TiHf2Sb (P4/mmm, no. 123) was studied in rVV10, where its density of states within about 0.2 eV of the Fermi level equals 1.386 states/eV per atom, its mean Fermi velocity equals 2.135 10⁵ m/s and its largest spin moment on one atom equals 0.002 μB. When Zn3CdO4 (alloy, P63mc) is measured, the band gap is 2.46 eV (film, near-band-edge luminescence). Zn3CdO4 (P-4m2, no. 115) (-1% uniaxial strain parallel to [001]) was studied in HSE06 hybrid DFT, where its calculated band gap equals 1.8 eV. Within r2SCAN meta-GGA, Hg2(HF2)F4 (C2/m) is found to have a volume of 16 Å³/atom. Within r2SCAN meta-GGA, Sc6P3TeSe2 (C2/m) (on the lattice of Sc6As3TeSe2) is found to have a lowest optical phonon at the zone centre (negative if imaginary) of 107.5 cm⁻¹.